First-principles data

crystal; space group; case; functional; remark; result; experimental value
phenacite-type trigermanium tetranitride; -; +2.25% uniaxial strain along [1-100]; PBE; doubtful; orientationally averaged effective hole mass (harmonic average) 5.491 m₀; -
lead hafnium selenide PbHfSe3; P21/m; -; r2SCAN+rVV10; -; "theoretical density 7.17 g/cm3; E_compound − E_competing phases 61 meV/atom; atomisation energy per atom 4.71 eV/atom"; -
sodium indium selenide NaInSe2; I-42d; -; r2SCAN+rVV10; -; mean atomic volume 29.4 A^3/atom; NaInSe2 (R-3m): volume 23.79 Å³/atom (diffraction)
S1 Se1 Zr1; P-6m2; neutral sulfur-site vacancy (V_S), 24-atom cell, from the pure elements; PET-MAD-S 1.6 (machine-learned potential); doubtful: it includes the strain energy of another functional's geometry; E_form 2.34 eV; -